First-principles data

[PBEsol] CrTe2 in Pnnm (remark: not the ground state): magnetic moment = 0.00 μB per atom; vs observed: CrTe2 (P-3m1): saturation moment per atom = 0.5667 μB